{"compound": "orthorhombic AuCu3Sr4", "space_group": "Pmm2, #25", "method": "DFT-r2SCAN", "ħω_p (intraband, unscreened) [eV]": 3.99, "minimum Drude plasma frequency over polarization directions [eV]": 2.95, "energy of the lowest plasmon mode [eV]": 5.30, "plasmonic FOM (−Re ε/Im ε) at 633 nm": 0.57, "solar absorptance of an opaque sample [%]": 39, "T_vis of a 10 nm film [%]": 42}
{"compound": "rutile-like MnC4N6", "method": "DFT-r2SCAN", "maximum integrated spin magnetization within an atomic sphere [μ_B]": 4.17, "avg. spin splitting (VBM − 1 eV to VBM) [eV]": 0.014, "average spin splitting in the lowest 1 eV of unoccupied states [eV]": 0.021, "energy by which the best altermagnetic configuration is favored over the best non-altermagnetic one [meV per magnetic atom]": 4.6, "experiment": "ordered moment = 4.61 μB (for Mn, neutron powder diffraction)"}
{"compound": "Cs2CuNi3F12", "space_group": "R-3m", "method": "r2SCAN+U", "n(Cs 5p) per atom summed over filled states": 6.0, "occupied Cs 5p band center relative to the Fermi level [eV]": -5.70, "n(Cu 3d) per atom summed over filled states": 8.7, "occupied Cu 3d band center relative to the Fermi level [eV]": -5.42, "n(Ni 3d) per atom summed over filled states": 8.0, "occupied Ni 3d band center relative to the Fermi level [eV]": -2.41}
{"compound": "orthorhombic InRh6Mg5", "space_group": "Immm, #71", "method": "DFT-r2SCAN", "Im ε_inter at ħω = 3 eV": 9.2, "Im ε_inter at ħω = 5 eV": 7.0}
{"compound": "rocksalt TiC", "method": "DFT (LDA)", "volume per atom [Å³ per atom]": 9.7, "experiment": "volume = 10.13 Å³/atom (diffraction)"}
{"compound": "cubic TiNpBa2S6", "space_group": "Fm-3m, #225", "method": "r2SCAN+rVV10", "m_e* [m0]": 0.94}
{"compound": "orthorhombic Si2CN4", "space_group": "Aea2, #41", "system": "S_N defect, site 8b at 0.03 0.09 0.06", "method": "r2SCAN with HSE06 band edges", "number of unpaired electrons in the +1 charge state": 0.00, "number of unpaired electrons in the 0 charge state": 1, "number of unpaired electrons in the -1 charge state": 0.00}
{"compound": "cubic ZrZn6O8", "space_group": "Fm-3m, #225", "method": "r2SCAN+D3(BJ)", "heat of formation [eV/atom]": -1.86}
{"compound": "monoclinic In3Cu", "space_group": "P21/m, #11", "method": "DFT-r2SCAN", "Im ε_inter at ħω = 0.5 eV": 75, "Im ε_inter at ħω = 0.75 eV": 72, "Im ε_inter at ħω = 1 eV": 79, "Im ε_inter at ħω = 1.25 eV": 62, "Im ε_inter at ħω = 1.5 eV": 47, "Im ε_inter at ħω = 2 eV": 24}
{"compound": "orthorhombic CoPdCaP2", "space_group": "F222, #22", "method": "DFT-r2SCAN", "volume per atom [Å³ per atom]": 15.5}
{"compound": "orthorhombic Mg6ScY5", "space_group": "Cmmm, #65", "method": "DFT-r2SCAN", "ρλ along the worst axis [×10⁻¹⁶ Ω m²]": 18.3, "transport spin polarization [%]": -3}
{"compound": "tetragonal HgLiCsTe2", "space_group": "I-4m2, #119", "system": "V_Te defect, in the growth that favours it most", "method": "r2SCAN+rVV10 with HSE06 band edges", "formation energy ΔE_f with the Fermi level at the center of the bandgap [eV]": 0.99}
{"compound": "triclinic K2CdCr2O8·2H2O", "space_group": "P-1, #2", "system": "holes", "method": "r2SCAN+SOC", "Seebeck coefficient at 300 K and a carrier concentration of 1e+18 cm⁻³ [uV/K]": 638, "Seebeck coefficient at 300 K and a carrier concentration of 1e+19 cm⁻³ [uV/K]": 441, "Seebeck coefficient at 300 K and a carrier concentration of 1e+20 cm⁻³ [uV/K]": 248, "Seebeck coefficient at 300 K and a carrier concentration of 1e+21 cm⁻³ [uV/K]": 88}
{"compound": "K4CuNi3F12", "space_group": "I4/mmm", "method": "r2SCAN+U", "E_hull [meV per atom]": 8, "mass density [g/cm^3]": 4.00}
{"compound": "orthorhombic CdZnPtRh", "space_group": "Pmmm, #47", "method": "DFT-HSE06", "theoretical E_g [eV]": 0.00}
{"compound": "Li3Pb2PaSe6", "space_group": "C2/m", "method": "r2SCAN+rVV10 shifted to the HSE06 gap", "n(589 nm) nearly ⊥ ab": 2.87, "n_b(589 nm)": 3.10, "index of refraction at 589 nm along a principal axis tilted 4° from a": 3.11}
{"compound": "tetragonal Cu2ScSi2", "space_group": "I4/mmm, #139", "method": "DFT-r2SCAN", "σ_abs/V for a small spherical nanoparticle in water at λ = 400–700 nm [μm²/μm³]": 15, "σ_abs/V for a small spherical nanoparticle in water at λ = 700–1350 nm [μm²/μm³]": 6.0}
{"compound": "orthorhombic HfSi2GeO8", "space_group": "Cmm2, #35", "method": "WC", "theoretical E_g (direct) [eV]": 2.691}
{"compound": "trigonal ZnCdTeSe", "space_group": "P3m1, #156", "method": "r2SCAN+rVV10", "E_hull [meV per atom]": 107, "atomization energy per atom [eV/atom]": 2.62, "mass density [g/cm^3]": 5.65, "formation energy E_f calculated with spin–orbit coupling (SOC) [eV/atom]": -0.561}
{"compound": "MgZrF6", "space_group": "R-3", "method": "DFT-r2SCAN", "hole self-trapping energy [eV]": 1.92, "separation between the STH level and the top of the valence band [eV]": 4.65}
{"compound": "orthorhombic TiZr2NbN2", "space_group": "Amm2, #38", "system": "on the lattice of HfZr2TiN2", "method": "DFT-r2SCAN", "average nearest-neighbour interatomic distance [Å]": 2.180, "mean distance d_avg of the 3 nearest atoms from the Nb site [Å]": 2.228}
{"compound": "trigonal Ti3TeS5", "space_group": "P3m1, #156", "method": "r2SCAN+rVV10", "d_NN(Ti–S) [Å]": 2.37, "d_NN(Ti–Te) [Å]": 2.77}
{"compound": "tetragonal Al4Ru5Fe", "space_group": "P4/mmm, #123", "method": "DFT-r2SCAN", "heat of formation [eV/atom]": -0.57}
{"compound": "orthorhombic CuRhCoTi", "space_group": "Pmmm, #47", "method": "DFT-r2SCAN", "avg. Im ε_inter for λ from 800 to 2500 nm": 29}
{"compound": "monoclinic PdTlTe", "space_group": "C2/m, #12", "method": "r2SCAN+rVV10", "ħω_p (intraband, unscreened) [eV]": 2.74, "minimum Drude plasma frequency over polarization directions [eV]": 1.80, "energy of the lowest plasmon mode [eV]": 10.35, "onset of interband transitions [eV]": 0.32, "solar absorptance of an opaque sample [%]": 50, "T_vis of a 10 nm film [%]": 23}
{"compound": "trigonal GaTl2La3", "space_group": "P-3m1, #164", "method": "DFT-PBEsol", "heat of formation [eV/atom]": -0.47}
{"compound": "monoclinic LaAs2", "space_group": "P21/c, #14", "system": "electrons", "method": "r2SCAN+SOC", "remark": "The undoped crystal's own electrons and holes change the coefficient by 10 μV/K or more up to 10¹⁸ per cm³ at 300 K, up to 10¹⁹ at 600 K and up to 10²⁰ at 900 K, and the second set's often at heavier doping and lower temperature too. Those values hang on the gap, and on giving electrons and holes the same relaxation time. r2SCAN usually makes a gap too narrow. HSE06 gives these bands a gap of 0.37 eV", "Seebeck coefficient at 300 K and a carrier concentration of 1e+18 cm⁻³ [uV/K]": -465, "Seebeck coefficient at 300 K and a carrier concentration of 1e+19 cm⁻³ [uV/K]": -282, "Seebeck coefficient at 300 K and a carrier concentration of 1e+20 cm⁻³ [uV/K]": -113, "Seebeck coefficient at 300 K and a carrier concentration of 1e+21 cm⁻³ [uV/K]": -28}
{"compound": "trigonal RhPBr2", "space_group": "P3m1, #156", "method": "r2SCAN+rVV10", "E_hull [meV per atom]": 0.0, "atomization energy per atom [eV/atom]": 3.73, "mass density [g/cm^3]": 5.57}
{"compound": "amorphous silicon-boron (91 at.% Si and 9 at.% B, ρ = 2.336 g/cm³)", "method": "r2SCAN+rVV10", "remark": "a learned potential made the glass", "pressure (p) [GPa]": -0.6}
{"compound": "CO2-III", "space_group": "Cmce", "system": "at 8 GPa", "method": "PET-OMat-S+D3(BJ) (machine-learned potential)", "volume per atom [Å³ per atom]": 10.7, "experiment": "CO2 (Pa-3) at ambient pressure: volume = 14.82 Å³/atom (150 K, diffraction)"}
{"compound": "orthorhombic InPt2Mg", "space_group": "Pmm2, #25", "method": "DFT-r2SCAN", "principal component of the electric field gradient at the magnesium site [×10²¹ V/m²]": -0.15, "η_Q(Mg)": 0.49, "unsigned quadrupole coupling constant (QCC) of Mg [MHz]": 0.730, "highest pure quadrupole resonance frequency of magnesium [MHz]": 0.210, "principal component of the electric field gradient at the indium site [×10²¹ V/m²]": 5.73, "η_Q(In)": 0.02}
{"compound": "AgInTeSe", "space_group": "Cc", "system": "(110) surface, ending in Ag over Te, from the bulk band edges", "method": "r2SCAN+rVV10", "surface ionisation energy [eV]": 5.32}